Computed values

Q: What does PBEsol+U give for La2Ni2O5 in C2/c?
A: The static dielectric constant is 21.5.

Q: What does r²SCAN+rVV10 give for Dy7C2OI12 in P-1, triclinic?
A: The iodine 5p occupation number per atom is 5.3 and the occupied I 5p band center relative to the valence band maximum is -3.90 eV.

Task: estimate the DFT-PBEsol result for NiSnO3 in R-3.
Answer: atomic volume 11.0 Å³/atom

Q: What does optPBE-vdW give for the (110) surface plane of NbFeIrAl intermetallic in F-43m, cubic (4.3 Å thick)?
A: The calculated band gap is 0.00 eV.

Q: What does DFT-r2SCAN give for YSc2MgRh4 intermetallic in R-3m, rhombohedral?
A: The bulk modulus B is 134 GPa.

Task: estimate the r²SCAN+SOC result for holes in the valence band of YP7 (yttrium phosphide) in P2_1/c, monoclinic (remark: The undoped crystal's own electrons and holes change the coefficient by 10 μV/K or more up to 10¹⁸ per cm³ at 600 K and up to 10¹⁹ at 900 K, and the second set's often at heavier doping and lower temperature too. Those values, of which some even have their sign reversed, hang on the gap, and on giving electrons and holes the same relaxation time. r2SCAN usually makes a gap too narrow. HSE06 gives these bands a gap of 1.14 eV).
Answer: Seebeck coefficient S at T = 300 K and doping concentration 1e+18 cm⁻³ 582 μV K⁻¹, Seebeck coefficient S at T = 300 K and doping concentration 1e+19 cm⁻³ 385 μV K⁻¹, Seebeck coefficient S at T = 300 K and doping concentration 1e+20 cm⁻³ 195 μV K⁻¹ and Seebeck coefficient S at T = 300 K and doping concentration 1e+21 cm⁻³ 49 μV K⁻¹

Q: What does DFT-r2SCAN give for Ti2TaZnC in P4/mmm?
A: The bulk modulus B is 180 GPa.

Task: estimate the WC result for SmCo3B (samarium cobalt boride) in Pm-3m, cubic (same cell size and shape as SmRh3B) (remark: doubtful).
Answer: net spin moment 0.80 μB/atom

Q: What does r²SCAN+U and HSE06 give for SrCaFe(PO4)2 in P-1?
A: The static dielectric constant is 8.6.

Q: What does r²SCANh, of the electrons alone, at long wavelengths give for ZnTiO3 (zinc titanium oxide) in P2_1/c, monoclinic?
A: The birefringence is 0.118 and the refractive index is 2.283.

Q: What does r²SCAN+rVV10 shifted to the HSE06 gap give for Tl2CdBr4 in Pbam?
A: The index of refraction along a at a wavelength of 589 nm is 2.27, the index of refraction along b at a wavelength of 589 nm is 2.18 and the n (E ∥ c, λ = 589 nm) is 2.19.

Q: What does r²SCAN with HSE06 band edges give for an O dopant on a S site in KAuS5 (potassium gold sulfide) in Ibam, orthorhombic (Wyckoff site 16k, x = 0.2, y = 0.36, z = 0.15, growth conditions minimizing the defect formation energy)?
A: The formation energy at the VBM for charge state 0 is 1.61 eV, the formation energy at the VBM for charge state -1 is 4.48 eV and the formation energy at the VBM for charge state -2 is 6.95 eV.

Task: estimate the DFT-r2SCAN result for Ba2LaBiO6 (barium lanthanum bismuth oxide) in P2_1/c, monoclinic.
Answer: Pugh's ductility index (B/G) 2.39, longitudinal sound velocity vL 5.06 km s⁻¹, speed of sound (transverse waves) 2.62 km s⁻¹, vm 2.94 km s⁻¹, ΘD 340 K and κL,min 0.87 W/m-K

Task: estimate the DFT-r2SCAN result for Sr2Au3Zn6 intermetallic in P-62m, hexagonal.
Answer: imaginary part of the dielectric constant due to interband transitions at 0.5 eV 115, imaginary part of the dielectric constant due to interband transitions at 0.75 eV 71, imaginary part of the dielectric constant due to interband transitions at 1 eV 39, imaginary part of the dielectric constant due to interband transitions at 1.25 eV 25, imaginary part of the dielectric constant due to interband transitions at 1.5 eV 23 and imaginary part of the dielectric constant due to interband transitions at 2 eV 15

Q: What does DFT-r2SCAN give for a neutral S-on-Se antisite defect (site 5 of 5) in a sheet of TiSn4S5Se5 (periodic cell with 30 atoms) (remark: doubtful)?
A: The conduction band minimum below the vacuum level is 5.74 eV.

Task: estimate the r²SCAN+rVV10 result for rocksalt CeSb.
Answer: shear modulus 34.2 GPa, modulus of elasticity in tension 84.3 GPa, negative ratio of transverse to axial strain 0.23, theoretical density 6.48 g/cm³, hydrostatic bulk modulus 52.3 GPa and elastic anisotropy (universal index) 1.6
In experiments on CeSb (Fm-3m), the bulk modulus is 71.5 GPa (powder, high-pressure X-ray diffraction).